{"formula": "monoclinic TlCu(SeO4)(OH)", "sg": "P21/m", "xc": "r²SCAN+rVV10", "cell volume per atom [Å³/atom]": 13, "measured": "volume = 13.69 Å³/atom (diffraction)"}